Formula & Symmetry & System & Theory & Remark & Result & experiment \\
\hline
cubic SrAcTl₂ & #225 & - & GGA-PBE & - & magnetic moment 0.00 Bohr magnetons per atom & - \\
Cu3Au-type Pt₃Sn & - & pressurized to 3 GPa & GGA-PBEsol & without LO-TO splitting & maximum zone-center phonon frequency (no LO-TO splitting) 182 1/cm & - \\
hexagonal YMgAl & #189 & wavelength: 532, thickness: 10 & r2SCAN, from the optical spectrum & - & conduction-electron plasma energy 1.81 eV & - \\
rock-salt MnO & - & - & HSE & - & calculated Eg (direct) 3.66 eV & - \\
orthorhombic K₂AuAs & #63 & - & HSE & - & optical permittivity ε_opt 6.09; frequency of the lowest Γ-point optical mode 44 1/cm; highest Γ-point phonon frequency including LO–TO splitting 226 1/cm & - \\
tetragonal NaMnFeF₆ & #102 & - & r2SCAN+U & - & density ρ 3.58 g/cm3 & - \\
orthorhombic CdCl₂ & #58 & - & r2SCAN+rVV10 & - & shear elastic modulus 15.4 GPa; Young modulus 40.9 GPa & - \\
tetragonal MnCrGeO₆ & #102 & double counting: following, kelvin: 600 & PBEsol+DMFT at 600 K with no U on the anions, paramagnetic & - & DMFT bandgap Eg in the PM phase 0.0 eV; largest long-time local moment (z component, paramagnetic DMFT) 2.8 Bohr magnetons; max. local √⟨m_z²⟩ (DMFT) 3.02 Bohr magnetons & - \\
β-cristobalite SiO₂ & #122 & - & HSE06@PBE & - & calculated smallest direct gap 7.628 eV & SiO2 (P42/mnm): optical gap 8.75 eV (single crystal, 290 K, optical absorption threshold) \\
monoclinic LiGd₂BeAl₂ & #12 & - & r²SCAN & - & shear elastic modulus 44.1 GPa; Young modulus 107 GPa & - \\
tetragonal Zr₂Ni & #140 & - & GGA-PBEsol & - & density ρ 7.546 g/cm3; nearest-neighbor distance averaged over all atoms 2.675 angstrom; cell parameter a 6.424 angstrom; unit-cell edge length c 5.144 angstrom; mean Ni-site bond distance (CN = 10) 2.696 angstrom & density 7.234 g/cm³ (single crystal, 293 K), a = 6.509, c = 5.259 Å (303 K, powder XRD) \\
tetragonal Li₅Mn₃P₄ & #121 & - & r²SCAN & - & E_form -0.74 eV/atom & - \\
D022 TiAl₃ & #139 & - & GGA-PBEsol & - & bulk modulus 111 GPa & bulk modulus 105.6 GPa (tI8, polycrystal, average of single-crystal constants) \\
tetragonal CdGaAlSe₄ & #82 & - & HSE & - & calculated smallest direct gap 2.838 eV & - \\
cubic EuIr₂B & #227 & - & r²SCAN & - & calculated band gap 0.00 eV & - \\
tetragonal CsMn₂Zn₂As₃ & #99 & - & r²SCAN & - & density ρ 5.28 g/cm3; energy above the lowest-energy combination of other phases -2 meV/atom; cohesive energy per atom 2.84 eV/atom & - \\
hexagonal NaZnP & #194 & - & r²SCAN & - & electron density-of-states effective mass 0.43 mₑ; effective electron mass mn* in the direction of lowest mass 0.33 mₑ; heaviest principal electron mass 0.34 mₑ; splitting between the lowest and next conduction bands at the conduction band minimum 0.63 eV; hole DOS mass 1.19 mₑ; hole effective mass in the lightest direction 0.30 mₑ & - \\
Zr3Be5Zn & Cm & - & r²SCAN & - & mean atomic volume 14.2 A^3/atom & - \\
rhombohedral Ag₃SCl & #155 & - & HSE & - & calculated Eg (direct) 2.04 eV & - \\
ZrCoAs & F-43m & - & r²SCAN & - & mean atomic volume 16.3 A^3/atom & - \\
monoclinic NaLiOs₂O₆ & #7 & - & a study of an altermagnet's splitting in HSE06 (with r2SCAN's k-mesh correction) & - & HSE06 mean altermagnetic band splitting 0.052 eV & - \\
monoclinic RaS·8H₂O & #3 & - & r2SCAN+rVV10 & - & magnetic moment 0.00 Bohr magnetons per atom & - \\
trigonal MoSeTe & #164 & 2D sheet, N = 4 layers & DFT-LDA & - & conduction band minimum below the vacuum level 4.00 eV & - \\
rhombohedral AgCd₂ScTe₄ & #160 & - & HSE & - & calculated band gap 1.29 eV & - \\
triclinic Hg₃As₂O₂F₈ & #2 & - & r2SCAN+rVV10 & - & mean atomic volume 14.6 A^3/atom & - \\
hexagonal SrGa₃ & #194 & spin-restricted & GGA-PBE & - & E_form -0.38 eV/atom & - \\
trigonal Pt₂CuAl & #156 & - & EAM (force field) & - & bulk modulus 161 GPa & - \\
trigonal Ta₂Ag & #164 & in the Mo₂Ag lattice & PET-OMat-S (machine-learned potential) & - & lowest q = 0 optical phonon frequency ν_opt (minus sign if imaginary) 12.19 1/cm & - \\
NbRh3 & Pm-3m & - & GGA-PBEsol & - & PBEsol (∂P/∂T)_V at 300 K 6.29 MPa/K; magnitude of the average linear CTE at 300 K from PBEsol 7.5 ppm/K & - \\
orthorhombic RbPrO₂ & #63 & - & r²SCAN & - & E_form -2.59 eV/atom & - \\
monoclinic BaCoO₂ & #15 & - & r²SCAN & - & density ρ 5.73 g/cm3; energy above the lowest-energy combination of other phases 74 meV/atom; cohesive energy per atom 5.06 eV/atom & - \\
orthorhombic CsGaSBr₂ & #29 & - & r²SCAN & - & magnetic moment 0.00 Bohr magnetons per atom & - \\